Calculated properties

Within a learned potential, harmonic, on a structure that the potential relaxed and DFT didn't, monoclinic MnVO$_{4}$ [C2/m] is found to have an upper-to-lower edge frequency ratio of the lowest phonon band gap (machine-learning potential, 1 if no gap) of 1.11, a vibrational zero-point energy calculated with a machine learning force field of 75.6 meV/atom and a vibrational entropy at 298 K from a machine-learning potential of 104.4 J/(mol K). orthorhombic Y$_{2}$Mn$_{2}$O$_{5}$ [Pnnm] was studied in PET-OMat, harmonic, on a structure that the potential relaxed and DFT didn't, where its upper-to-lower edge frequency ratio of the lowest phonon band gap (machine-learning potential, 1 if no gap) equals 1, its vibrational zero-point energy calculated with a machine learning force field equals 52.9 meV/atom and its vibrational entropy at 298 K from a machine-learning potential equals 206.1 J/(mol K). rhombohedral Ba$_{2}$Au$_{17}$ [R$\bar{3}$m] (element: Ba) was studied in a learned potential, harmonic, on a structure that the potential relaxed and DFT didn't, where its upper-to-lower edge frequency ratio of the lowest phonon band gap (machine-learning potential, 1 if no gap) equals 1, its vibrational zero-point energy calculated with a machine learning force field equals 16.6 meV/atom, its vibrational entropy at 298 K from a machine-learning potential equals 931 J/(mol K), its MLIP-predicted mean barium phonon frequency equals 93 cm^-1 and its 1D u$_{rms}$ (Ba, 298 K, ML potential) equals 0.101 Å. Within PET-MAD, harmonic, on a structure that the potential relaxed and DFT didn't, LaSc2N3 [P21/m] is found to have an upper-to-lower edge frequency ratio of the lowest phonon band gap (machine-learning potential, 1 if no gap) of 1, a vibrational zero-point energy calculated with a machine learning force field of 61.3 meV/atom and a vibrational entropy at 298 K from a machine-learning potential of 118.2 J/(mol K). Within PET-MAD, harmonic, on a structure that the potential relaxed and DFT didn't, Al3BiTe6 [P-31c] is found to have an upper-to-lower edge frequency ratio of the lowest phonon band gap (machine-learning potential, 1 if no gap) of 1.72, a vibrational zero-point energy calculated with a machine learning force field of 27.3 meV/atom and a vibrational entropy at 298 K from a machine-learning potential of 420 J/(mol K). Within PET-MAD, harmonic, on a structure that the potential relaxed and DFT didn't, monoclinic LaNbF$_{7}$ [P2$_{1}$/c] is found to have an upper-to-lower edge frequency ratio of the lowest phonon band gap (machine-learning potential, 1 if no gap) of 1, a vibrational zero-point energy calculated with a machine learning force field of 50.6 meV/atom and a vibrational entropy at 298 K from a machine-learning potential of 216.9 J/(mol K). TlAuSe [Pmma] was studied in a learned potential, harmonic, on a structure that the potential relaxed and DFT didn't, where its upper-to-lower edge frequency ratio of the lowest phonon band gap (machine-learning potential, 1 if no gap) equals 1.4, its vibrational zero-point energy calculated with a machine learning force field equals 16.5 meV/atom and its vibrational entropy at 298 K from a machine-learning potential equals 161.7 J/(mol K). orthorhombic Bi$_{2}$CuAlS$_{5}$ [Cmc2$_{1}$] was studied in PET-MAD, harmonic, on a structure that the potential relaxed and DFT didn't, where its upper-to-lower edge frequency ratio of the lowest phonon band gap (machine-learning potential, 1 if no gap) equals 1, its vibrational zero-point energy calculated with a machine learning force field equals 35.4 meV/atom and its vibrational entropy at 298 K from a machine-learning potential equals 305.1 J/(mol K). Within PET-MAD, harmonic, on a structure that the potential relaxed and DFT didn't, orthorhombic Sr$_{3}$NiO$_{4}$ [Immm] is found to have an upper-to-lower edge frequency ratio of the lowest phonon band gap (machine-learning potential, 1 if no gap) of 1, a vibrational zero-point energy calculated with a machine learning force field of 50.5 meV/atom and a vibrational entropy at 298 K from a machine-learning potential of 193.6 J/(mol K). hexagonal LiSrAsO$_{4}$ [P6$_{3}$] was studied in a learned potential, harmonic, on a structure that the potential relaxed and DFT didn't, where its upper-to-lower edge frequency ratio of the lowest phonon band gap (machine-learning potential, 1 if no gap) equals 1.13, its vibrational zero-point energy calculated with a machine learning force field equals 71.5 meV/atom and its vibrational entropy at 298 K from a machine-learning potential equals 139.3 J/(mol K). Y3S5 [P21/c] was studied in PET-MAD, harmonic, on a structure that the potential relaxed and DFT didn't, where its upper-to-lower edge frequency ratio of the lowest phonon band gap (machine-learning potential, 1 if no gap) equals 1.12, its vibrational zero-point energy calculated with a machine learning force field equals 37.7 meV/atom and its vibrational entropy at 298 K from a machine-learning potential equals 230.4 J/(mol K). Within a learned potential, harmonic, on a structure that the potential relaxed and DFT didn't, LiZr2S3 [P31] is found to have an upper-to-lower edge frequency ratio of the lowest phonon band gap (machine-learning potential, 1 if no gap) of 1.14, a vibrational zero-point energy calculated with a machine learning force field of 47.4 meV/atom and a vibrational entropy at 298 K from a machine-learning potential of 139.8 J/(mol K). Within PET-MAD, harmonic, on a structure that the potential relaxed and DFT didn't, monoclinic Ir$_{2}$VO$_{7}$ [P2$_{1}$/c] is found to have an upper-to-lower edge frequency ratio of the lowest phonon band gap (machine-learning potential, 1 if no gap) of 1.03, a vibrational zero-point energy calculated with a machine learning force field of 75.6 meV/atom and a vibrational entropy at 298 K from a machine-learning potential of 161 J/(mol K). Within a learned potential, harmonic, on a structure that the potential relaxed and DFT didn't, Fe11CuAl22 [P4/mmm] is found to have an upper-to-lower edge frequency ratio of the lowest phonon band gap (machine-learning potential, 1 if no gap) of 1, a vibrational zero-point energy calculated with a machine learning force field of 52.2 meV/atom and a vibrational entropy at 298 K from a machine-learning potential of 714 J/(mol K). Within PET-MAD, harmonic, on a structure that the potential relaxed and DFT didn't, SrZnO [P4/nmm] is found to have an upper-to-lower edge frequency ratio of the lowest phonon band gap (machine-learning potential, 1 if no gap) of 1, a vibrational zero-point energy calculated with a machine learning force field of 34.0 meV/atom and a vibrational entropy at 298 K from a machine-learning potential of 98.1 J/(mol K). Within PET-OMat, harmonic, on a structure that the potential relaxed and DFT didn't, tetragonal Sr$_{3}$RuO$_{5}$ [P4/mbm] is found to have an upper-to-lower edge frequency ratio of the lowest phonon band gap (machine-learning potential, 1 if no gap) of 1.1, a vibrational zero-point energy calculated with a machine learning force field of 48.4 meV/atom and a vibrational entropy at 298 K from a machine-learning potential of 232.2 J/(mol K). Within a learned potential, harmonic, on a structure that the potential relaxed and DFT didn't, Cu8Sn3GeS12 [P1] is found to have an upper-to-lower edge frequency ratio of the lowest phonon band gap (machine-learning potential, 1 if no gap) of 1.34, a vibrational zero-point energy calculated with a machine learning force field of 37.3 meV/atom and a vibrational entropy at 298 K from a machine-learning potential of 775 J/(mol K). Within a learned potential, harmonic, on a structure that the potential relaxed and DFT didn't, cubic Ti$_{3}$Co$_{5}$ [Im$\bar{3}$m] is found to have an upper-to-lower edge frequency ratio of the lowest phonon band gap (machine-learning potential, 1 if no gap) of 1, a vibrational zero-point energy calculated with a machine learning force field of 34.8 meV/atom and a vibrational entropy at 298 K from a machine-learning potential of 244.0 J/(mol K). Within PET-MAD, harmonic, on a structure that the potential relaxed and DFT didn't, monoclinic Ir$_{4}$B [P2$_{1}$/m] is found to have an upper-to-lower edge frequency ratio of the lowest phonon band gap (machine-learning potential, 1 if no gap) of 2.17, a vibrational zero-point energy calculated with a machine learning force field of 41.8 meV/atom and a vibrational entropy at 298 K from a machine-learning potential of 152.5 J/(mol K). Within PET-MAD, harmonic, on a structure that the potential relaxed and DFT didn't, orthorhombic ZrTi$_{2}$N$_{4}$ [Cmcm] is found to have an upper-to-lower edge frequency ratio of the lowest phonon band gap (machine-learning potential, 1 if no gap) of 1, a vibrational zero-point energy calculated with a machine learning force field of 73.5 meV/atom and a vibrational entropy at 298 K from a machine-learning potential of 112.7 J/(mol K). Bi2CrS4 [P21/m] was studied in PET-OMat, harmonic, on a structure that the potential relaxed and DFT didn't, where its upper-to-lower edge frequency ratio of the lowest phonon band gap (machine-learning potential, 1 if no gap) equals 1, its vibrational zero-point energy calculated with a machine learning force field equals 32.5 meV/atom and its vibrational entropy at 298 K from a machine-learning potential equals 247.1 J/(mol K). Within a learned potential, harmonic, on a structure that the potential relaxed and DFT didn't, Ag [Cmcm] is found to have an upper-to-lower edge frequency ratio of the lowest phonon band gap (machine-learning potential, 1 if no gap) of 1, a vibrational zero-point energy calculated with a machine learning force field of 21.1 meV/atom and a vibrational entropy at 298 K from a machine-learning potential of 42.1 J/(mol K). In the lab, Ag (Fm-3m) shows a standard entropy of 42.6 J/(mol K) (298.15 K, evaluated compilation). Within PET-OMat, harmonic, on a structure that the potential relaxed and DFT didn't, Cr2SnSe5 [Cmc21] is found to have an upper-to-lower edge frequency ratio of the lowest phonon band gap (machine-learning potential, 1 if no gap) of 1, a vibrational zero-point energy calculated with a machine learning force field of 27.4 meV/atom and a vibrational entropy at 298 K from a machine-learning potential of 294.4 J/(mol K). Within PET-OMat, harmonic, on a structure that the potential relaxed and DFT didn't, BaAu2NbS4 [Cm] is found to have an upper-to-lower edge frequency ratio of the lowest phonon band gap (machine-learning potential, 1 if no gap) of 1.13, a vibrational zero-point energy calculated with a machine learning force field of 33.2 meV/atom and a vibrational entropy at 298 K from a machine-learning potential of 305.6 J/(mol K).